Simulation summary

Calculations on monoclinic InSe (C2/m) with r2SCAN+rVV10 yield a shear elastic modulus of 18.2 GPa, an E of 45.6 GPa, a Poisson's coefficient ν of 0.25, a D_calc of 6.04 g/cm3, a bulk modulus under hydrostatic loading of 20.2 GPa and an elastic anisotropy (universal index) of 5.4. As measured, InSe (C2/m) has a bulk modulus of 44 GPa (equation-of-state fit). As measured, InSe (phase not stated) has a density of 5.55 g/cm³. Calculations on In₆O₁₂W (R3̄, #148) with r2SCAN yield a calculated dE_g^dir/d ln V of -5.17 eV and a bulk modulus under hydrostatic loading of 174 GPa. Calculations on Ca2Ag3USe6 (C2/m) with r2SCAN+rVV10 yield an E_hull of 31 meV per atom, a cohesive energy E_c of 4.20 eV/atom, a D_calc of 6.51 g/cm3 and a formation enthalpy with spin-orbit coupling of -1.190 eV/atom. Calculations on the SrHfO₃–KNbO₃ heterointerface, (001) orientation, at the in-plane lattice constant of CaHfO₃ with a dielectric-dependent hybrid+SOC yield a ΔE_v (first layer relative to the second layer) of -0.350 eV, a calculated bandgap of the first layer of 6.312 eV and a calculated bandgap of the second layer of 2.903 eV. Calculations on MgNb2N4 (Fd-3m) with r2SCAN yield a volume per atom of 12.2 Å^3/atom. Calculations on AgCo₂In₄Ti₄ (P2/m, #10) with r2SCAN yield an E_f of -0.25 eV/atom. With r2SCAN, we obtain for ordered Sn₀.₂₅Ge₀.₇₅O₂ (Immm, #71) a 1D u_rms(Sn) at 0 K of 0.028 angstrom, a 1D u_rms(Ge) at 0 K of 0.033 angstrom and a 1D u_rms(O) at 0 K of 0.050 angstrom. With r2SCAN, we obtain for AgIn₃Sr₆ (P2₁/m, #11) an EFG tensor eigenvalue V_zz for Ag of 4.91 ×10²¹ V/m² and an asymmetry parameter of the electric field gradient at Ag of 0.36.